Computed values

PET-OMat-S (machine-learned potential) predicts that AlCoB (space group P4/nmm) has a formation enthalpy of -0.28 eV atom⁻¹. r2SCAN+U gives ZnCoTe₃O₈ (space group C2) an E_hull of 0.0 meV atom⁻¹, a ρ of 5.51 g/cm3 and a formation enthalpy with spin-orbit coupling of -1.300 eV atom⁻¹. DFT-r2SCAN gives La₃YSc₂O₆ (space group C2/m) a near-Fermi-level density of states (DOS, window half-width ≈ 0.4 eV) of 0.328 states/eV per atom. r2SCAN+rVV10 gives La₂Bi (space group I4/mmm) an E_hull of 0.0 meV atom⁻¹, a crystal binding energy relative to isolated atoms of 4.60 eV atom⁻¹, a ρ of 7.98 g/cm3 and a formation enthalpy with spin-orbit coupling of -0.910 eV atom⁻¹. DFT-r2SCAN predicts that V₅WSi₂ (space group P-4m2) has a mean atomic volume of 13.1 A^3/atom. DFT-r2SCAN predicts that Al (space group P4₁32) has a 400–700 nm absorption cross section per volume of a sphere in water in the small-particle limit of 1.9 μm²/μm³ and a 700–1350 nm absorption cross section per volume of a sphere in water in the small-particle limit of 0.49 μm²/μm³. DFT-HSE06 predicts that hydrogen at an interstitial site (Hᵢ) in SrAu₂S₂ (space group I4₁/amd) has a transition level ε(+1/-1) measured from the VBM of 1.62 eV and a transition level ε(+1/-1) measured down from the CBM of 0.80 eV. DFT-r2SCAN gives Th2CoC (space group Cmcm) a Th-6d N(EF) per eV per Th atom of 0.49, a Th-5f N(EF) per eV per Th atom of 0.14, a Co-3d N(EF) per eV per Co atom of 0.66 and a C-2p N(EF) per eV per C atom of 0.12. HSE06 + SOC predicts that free holes in TlAlO₂ (space group Fd-3m) has a Seebeck coefficient at 600 K and a carrier concentration of 1e+18 cm⁻³ of 815 μV K⁻¹, a Seebeck coefficient at 600 K and a carrier concentration of 1e+19 cm⁻³ of 617 μV K⁻¹, a Seebeck coefficient at 600 K and a carrier concentration of 1e+20 cm⁻³ of 418 μV K⁻¹ and a Seebeck coefficient at 600 K and a carrier concentration of 1e+21 cm⁻³ of 220 μV K⁻¹. DFT-r2SCAN gives Y₁₂Co₆Ni (space group Im-3) an average Co spin magnetic moment within the atomic sphere of 0.97 Bohr magnetons. DFT-r2SCAN gives Rh3Sb2As2 (space group P21/c) an imaginary part of the interband dielectric function at 0.5 eV of 44, an imaginary part of the interband dielectric function at 0.75 eV of 36, an imaginary part of the interband dielectric function at 1 eV of 26, an imaginary part of the interband dielectric function at 1.25 eV of 27, an imaginary part of the interband dielectric function at 1.5 eV of 26 and an imaginary part of the interband dielectric function at 2 eV of 21. HSE06+D3 gives fluorite-type SrCl₂ (space group Fm-3m) (-2.4% uniaxial strain along [110]) a mean atomic volume of 28.1 A^3/atom. Experiment gives unstrained SrCl2 (Fm-3m) a volume of 28.30 Å³/atom (diffraction). DFT-r2SCAN predicts that BaIn₂ZrF₈ (space group P2/m) has a calculated minimum direct energy gap of 2.55 eV. DFT-HSE06 gives Rb₅KH₆ (space group C2/m) a calculated minimum direct energy gap of 3.97 eV and a calculated band gap including spin-orbit coupling of 3.97 eV. r2SCAN+rVV10 predicts that KAuCl4 (space group P21/c) has a shear modulus of elasticity of 6.5 GPa, a tensile modulus of 17.2 GPa, a negative ratio of transverse to axial strain of 0.32, a ρ of 3.88 g/cm3, a bulk modulus of 15.9 GPa and an elastic anisotropy index Aᵁ of 0.84. In experiments on it, the density is 3.75 g/cm³ (monoclinic). HSE06 + SOC predicts that mobile electrons in Ca₃MgSe₄ (space group P4/mmm) has a Seebeck coefficient at 600 K and a carrier concentration of 1e+18 cm⁻³ of -526 μV K⁻¹, a Seebeck coefficient at 600 K and a carrier concentration of 1e+19 cm⁻³ of -330 μV K⁻¹, a Seebeck coefficient at 600 K and a carrier concentration of 1e+20 cm⁻³ of -153 μV K⁻¹ and a Seebeck coefficient at 600 K and a carrier concentration of 1e+21 cm⁻³ of -64 μV K⁻¹. r2SCAN+rVV10 predicts that NaInO₂ (space group R-3m) has a formation enthalpy of -1.93 eV atom⁻¹. DFT-r2SCAN predicts that LaSbO₄ (space group P2₁/c) has an average phonon frequency of the La atoms of 126 cm-1, an average phonon frequency of the Sb atoms of 240 cm-1 and an average phonon frequency of the O atoms of 427 cm-1. r2SCAN+rVV10 gives C₁₈H₁₆CoN₁₄O₂ (space group P-1) an occupation n_2p per N atom of 3.4, a N 2p-band center vs. VBM (occupied states) of -4.72 eV, an occupation n_1s per H atom of 0.6 and a H 1s-band center vs. VBM (occupied states) of -7.36 eV. DFT-r2SCAN predicts that KC₃O₅N₄H (space group P-1) has a mean onsite force constant of the potassium atoms of 34 N/m, a mean onsite force constant of the carbon atoms of 805 N/m, a mean onsite force constant of the oxygen atoms of 393 N/m, a mean onsite force constant of the nitrogen atoms of 727 N/m and a mean onsite force constant of the hydrogen atoms of 233 N/m. r2SCAN+rVV10 predicts that C6H8O4 (space group P-1) has an E_hull of 246 meV atom⁻¹, a crystal binding energy relative to isolated atoms of 4.71 eV atom⁻¹ and a ρ of 1.55 g/cm3. r2SCAN+rVV10 predicts that Sr₂GaBiP (space group P2₁/m) has an imaginary part of the interband dielectric function at 0.5 eV of 8.0, an imaginary part of the interband dielectric function at 0.75 eV of 2.4, an imaginary part of the interband dielectric function at 1 eV of 4.9, an imaginary part of the interband dielectric function at 1.25 eV of 6.2, an imaginary part of the interband dielectric function at 1.5 eV of 6.5 and an imaginary part of the interband dielectric function at 2 eV of 7.7. DFT-r2SCAN gives GdRu₃B₂ (space group P6/mmm) an electric field gradient (EFG) Vzz at gadolinium nuclei of 26.9 ×10²¹ V/m², an EFG asymmetry (Gd) of 0.00, an abs(CQ) for Gd of 827 MHz, a max. NQR freq. (Gd) of 413 MHz, an electric field gradient (EFG) Vzz at ruthenium nuclei of 6.38 ×10²¹ V/m² and an EFG asymmetry (Ru) of 0.97. r2SCAN+rVV10 predicts that a zirconium trialuminide (001)/thorium oxytelluride (001) stack (remark: this method failed a lab check: work of separation) has an ideal work of separation of 0.95 J m⁻².